[HSE06+D3(BJ)] trigonal Se (P3121), +1.5% biaxial strain in the (0001) plane: theoretical smallest direct gap = 1.975 eV [lab value: unstrained Se (P3221): smallest direct gap 1.95 eV (at an unstated temperature)]
[the study of a defect in DD-RSH-CAM (with r2SCAN+rVV10's lattice and size correction)] SnBrCl (Pnma), interstitial Au: defect's donor level by DD-RSH-CAM, below the conduction-band bottom = 1.49 eV, defect's acceptor level by DD-RSH-CAM, above the valence-band top = 2.44 eV, defect's deepest level by DD-RSH-CAM, from the nearer band edge = 1.49 eV
[DFT-PBEsol] BaCaHgF6 (Imm2) (remark: doubtful): hole mass (harmonic mean over directions) = 6.814 m_e
[DFT (r2SCAN)] Sr3O(CO4) (No. 140) (remark: has imaginary modes; without LO-TO splitting): highest zone-center phonon = 992 cm-1
[r2SCAN + spin-orbit coupling] Cu3NbSeS3 (R3m): undoped conductivity over relaxation time (a, 900 K) = 0.00031 ×10¹⁸ per Ω m s, undoped conductivity over relaxation time (c, 900 K) = 0.00033 ×10¹⁸ per Ω m s
[hybrid DFT (HSE06)] RbYSeTe (No. 160) (remark: doubtful: it includes the strain energy of another functional's geometry): formation energy = -1.78 eV/atom
[DFT (r2SCAN)] Zr6Ru7Al16 (No. 225): magnetic moment = 0.00 μB/atom
[DFT (r2SCAN)] MgFe4B4 (No. 86): resistivity times mean free path along worst axis = 210 ×10⁻¹⁶ Ω m²
[r2SCAN and HSE06] Y3BeCrS7 (P63): highest polar longitudinal frequency = 555 cm-1
[DFT (r2SCAN)] ZnGa2SnO6 (No. 146), treated as non-magnetic: volume = 10.4 Å³/atom
[optB88-vdW] TlPS3 (Immm), (110) surface, 10.2 Å film (remark: doubtful: it includes the strain energy of another functional's geometry): surface energy = 0.20 J/m2
[r2SCAN with HSE06 band edges] Hg2P2O7·2H2O (No. 2), Hg(i) defect (remark: further charges may be stable): relaxation energy (electron capture at charge +1) = 1.55 eV, mean phonon energy (electron capture at charge +1) = 41 meV, classical barrier to nonradiative capture (electron capture at charge +1) = 0.09 eV, emission width at 300 K (electron capture at charge +1) = 0.73 eV
[DFT (r2SCAN)] Sc5CS4 (No. 139): electrons per atom (filled shells, Sc 3d) = 1.9, band centre from the Fermi level (filled shells, Sc 3d) = -3.54 eV, electrons per atom (filled shells, C 2p) = 3.5, band centre from the Fermi level (filled shells, C 2p) = -2.29 eV, electrons per atom (filled shells, S 3p) = 4.8, band centre from the Fermi level (filled shells, S 3p) = -5.45 eV
[r2SCAN+rVV10] RbTl2CuO2 (No. 58): theoretical least direct gap with spin-orbit coupling = 0.48 eV
[DFT (r2SCAN)] Zr5CBi3 (No. 193): theoretical band gap = 0.00 eV
[DFT (r2SCAN)] SrAuF6 (P-1): elastic constant (C24) = 4.5 GPa, elastic constant (C25) = -8.3 GPa, elastic constant (C26) = -1.5 GPa, elastic constant (C34) = 15.5 GPa, elastic constant (C35) = -8.6 GPa, elastic constant (C36) = 1.3 GPa